DFT results

Q: What does r²SCAN give for Fe₂B in Fddd?
A: The E_form is -0.2 eV per atom.
As measured, Fe2B (I4/mcm) has a formation enthalpy of -66.89 kJ/mol (powder, 298 K).

Q: What does GGA-PBEsol give for SrZrAs₂O₈ in C2/m?
A: The computed direct band gap is 3.445 eV.

Task: estimate the r²SCAN result for a neutral V_O center in Pb₂Sc₄TiO₁₂ in P1̄ (O-rich conditions).
Answer: formation enthalpy 1.6 eV

Task: estimate the r²SCAN result for chalcopyrite BeSiN2 in I-42d (at 600 K).
Answer: median phonon MFP for thermal transport 49 nm, median group velocity vg of the heat carriers 6.2 km s⁻¹ and median lifetime of heat-carrying phonons 7.2 ps

Q: What does r²SCAN give for Sr₅Pt₂Au in I4/mcm?
A: The plasma frequency is 2.33 eV, the square root of the mean-square Fermi velocity is 3.26 ×10⁵ m/s, the figure of merit ρ0λ is 31.9 ×10⁻¹⁶ Ω m², the minimum plasma frequency is 2.20 eV, the largest intraband plasma frequency is 2.56 eV and the resistivity–mean free path product along the best axis is 26.1 ×10⁻¹⁶ Ω m².

Q: What does HSE give for GeZr₃SnO₁₀ in R3m?
A: The computed direct band gap is 3.942 eV.

Task: estimate the r2SCAN+SOC result for electrons in SrCuSF in P4/nmm.
Answer: Seebeck coefficient at 300 K and a carrier concentration of 1e+18 cm⁻³ -363 μV K⁻¹, Seebeck coefficient at 300 K and a carrier concentration of 1e+19 cm⁻³ -177 μV K⁻¹ and Seebeck coefficient at 300 K and a carrier concentration of 1e+20 cm⁻³ -52 μV K⁻¹

Task: estimate the MS-PBEl result for Ba₂Pt₃AgSn₄ in P4̄m2.
Answer: N(E) within ~0.2 eV of EF 0.478 states/eV per atom

Q: What does r2SCAN+rVV10 give for VMoSe₂S₂ in P6̄m2?
A: The nearest-neighbour bond length d(V–S) is 2.38 Å and the nearest-neighbour bond length d(Mo–Se) is 2.52 Å.

Task: estimate the GGA-PBEsol result for Pt₆Mn₅Fe in C2/m (remark: not the ground state).
Answer: magnetic moment per atom 1.9 μ_B/atom

Task: estimate the r2SCAN+rVV10 result for K₂HI in Pnma.
Answer: phonon free energy Fph(50 K) 39 meV atom⁻¹, phonon free energy Fph(100 K) 33 meV atom⁻¹, phonon free energy Fph(200 K) 7 meV atom⁻¹, phonon free energy Fph(298 K) -28 meV atom⁻¹, phonon free energy Fph(600 K) -175 meV atom⁻¹ and phonon free energy Fph(1000 K) -428 meV atom⁻¹

Q: What does HSE06+SOC give for free holes in MgSeO₃ in Pnma?
A: The peak relaxation-time-normalized power factor at 300 K is 12 ×10¹⁰ W/(m K² s), the peak relaxation-time-normalized power factor at 600 K is 26 ×10¹⁰ W/(m K² s) and the peak relaxation-time-normalized power factor at 900 K is 35 ×10¹⁰ W/(m K² s).

Q: What does PBEsol, with HSE06's band energies give for BeO in P42/mnm?
A: The acoustic-phonon contribution to the hole resistivity, to the nearest 5% is 10 %, the τm (holes) is 78 fs, the mobility of holes in the c direction for tetragonal, trigonal or hexagonal symmetry is 50 cm2/V·s, the full-matrix-element hole mobility along the axis where it is largest is 100 cm2/V·s, the absolute value of the Seebeck coefficient S at p = 10¹⁸ cm⁻³ (p-type, same model) is 580 μV K⁻¹ and the HSE06 valence-band density-of-states mass is 3.40 m_0.

Q: What does r2SCAN+rVV10 with HSE06 band edges give for an As_Sc center in ScAsS₃ in Pnma (growth conditions most conducive to defect formation) (remark: further charges may be stable; Its formation energy is below zero at every Fermi level, so either the crystal takes up this defect in bulk, or a competing phase that would limit it isn't listed)?
A: The E_form at the VBM (q = 0) is -0.13 eV.

Q: What does r²SCAN give for ZnMn₁₀N₈ in C2/m?
A: The avg. Bader charge (Zn) is 0.88 e, the avg. Bader charge (Mn) is 1.18 e and the avg. Bader charge (N) is -1.58 e.

Q: What does r2SCAN+rVV10 give for Na₂ZnSnS₄ in Pc?
A: The density is 3.06 g/cm3, the E_hull (compound itself excluded from the hull) is 58 meV atom⁻¹ and the cohesive energy (E_coh) is 3.43 eV per atom.

Task: estimate the r²SCAN result for NiPtCuIn in F4̄3m.
Answer: avg. Bader charge (Ni) -0.01 e, avg. Bader charge (Pt) -0.95 e, avg. Bader charge (Cu) 0.20 e and avg. Bader charge (In) 0.77 e

Q: What does r²SCAN give for Ba₂LaSbO₆ in C2/m?
A: The slope of Eg versus pressure is 56.5 meV/GPa, the computed hydrostatic deformation potential of the gap (dE_g/dlnV) is -7.21 eV, the computed volume deformation potential of the minimum direct band gap is -7.39 eV and the bulk modulus (K) is 128 GPa.

Task: estimate the HSE result for C₆H₈Cu₂Mo₃N₆O₁₀ in P1̄.
Answer: computed bandgap energy 2.7 eV

Q: What does r2SCAN+SOC give for Ge₄SeS₃ in Pm (remark: The undoped crystal's own electrons and holes change the coefficient by 10 μV/K or more up to 10¹⁹ per cm³ at 900 K, and the second set's often at heavier doping and lower temperature too. Those values hang on the gap, and on giving electrons and holes the same relaxation time. r2SCAN usually makes a gap too narrow. HSE06 gives these bands a gap of 1.05 eV)?
A: The σ/τ (undoped, best-conducting axis, 600 K) is 0.0072 ×10¹⁸ per Ω m s, the σ/τ (undoped, best-conducting axis, 900 K) is 0.18 ×10¹⁸ per Ω m s, the σ/τ (no doping, second principal direction, T = 600 K) is 0.0043 ×10¹⁸ per Ω m s, the σ/τ (no doping, second principal direction, T = 900 K) is 0.10 ×10¹⁸ per Ω m s, the smallest eigenvalue of the σ/τ tensor at zero doping and 600 K is 0.00026 ×10¹⁸ per Ω m s and the smallest eigenvalue of the σ/τ tensor at zero doping and 900 K is 0.0082 ×10¹⁸ per Ω m s.

Task: estimate the r²SCAN result for Ti₃Cu₂Ga in P4/mmm.
Answer: shear modulus of elasticity 62.1 GPa, modulus of elasticity in tension 161 GPa, lateral contraction ratio ν 0.29, density 6.41 g/cm3, bulk modulus (K) 130 GPa and elastic anisotropy (universal index) 1.1

Task: estimate the r2SCAN+U result for LaUPu2O8 in Pmmm.
Answer: occupation n_5d per La atom 1.1, lanthanum 5d band centre (filled states only, valence band top at zero) -3.65 eV, occupation n_4f per La atom 0.2, lanthanum 4f band centre (filled states only, valence band top at zero) -2.45 eV, occupation n_6d per U atom 1.5 and uranium 6d band centre (filled states only, valence band top at zero) -4.53 eV

Task: estimate the r²SCAN result for PrIrIn₅ in P4/mmm.
Answer: N(EF) with SOC 0.27 per eV per atom

Q: What does r²SCAN give for YNiHf₂N₄ in Cmcm?
A: The average Bader volume of Y is 12.8 Å³, the average Bader volume of Ni is 9.8 Å³, the average Bader volume of Hf is 10.5 Å³ and the average Bader volume of N is 12.8 Å³.

Q: What does r²SCAN give for Cu₂Zn₃ in Fdd2?
A: The wavelength of the reflectance dip is 640 nm and the reflectivity at the dip is 66 %.

Q: What does r2SCAN+U give for Li₂CuO₂ in C2/m?
A: The nearest-neighbour bond length d(Li–O) is 1.95 Å and the nearest-neighbour bond length d(Cu–O) is 1.97 Å.

Q: What does r2SCAN+rVV10 with HSE06 band edges give for cubic GaN (110) covered by cubic GaSb (110)?
A: The VBO (GaSb relative to GaN) is 2.15 eV and the CBO (GaSb relative to GaN) is -0.24 eV.

Q: What does r2SCAN+rVV10 give for Ta₃Pd₂PtIn₃ in P6̄2m?
A: The computed bandgap energy is 0.0 eV.

Task: estimate the r²SCAN result for Ga in place of Si at the interface of SiO2 on Si(111), abrupt model (0.49×10¹⁴ per cm²) (remark: a nearly equal site gives another shift; includes band bending; an idealized interface; this method failed its lab check).
Answer: ΔV_dopant (electron energy, SiO₂ − Si) 0.05 eV

Task: estimate the r²SCAN result for Li₄Hg in I4/m.
Answer: average Bader volume of Li 4.2 Å³ and average Bader volume of Hg 71.5 Å³

Task: estimate the PET-OMat-S (machine-learned potential) result for Hf₂SeS in Imma.
Answer: shear modulus (VRH average) 45.79 GPa, E_VRH 109.4 GPa, ν_VRH 0.194, longitudinal sound speed in the polycrystalline material 3.439 km s⁻¹, vt (polycrystal) 2.119 km s⁻¹ and elastic-constant Debye temperature TD 260.6 K

Q: What does r²SCAN give for CrNi₂Ir in I4̄m2?
A: The EFG tensor eigenvalue Vzz for Cr is -1.40 ×10²¹ V/m², the asymmetry parameter of the electric field gradient at Cr is 0.86, the Cr quadrupolar coupling magnitude is 5.07 MHz and the highest-frequency Cr NQR line is 2.83 MHz.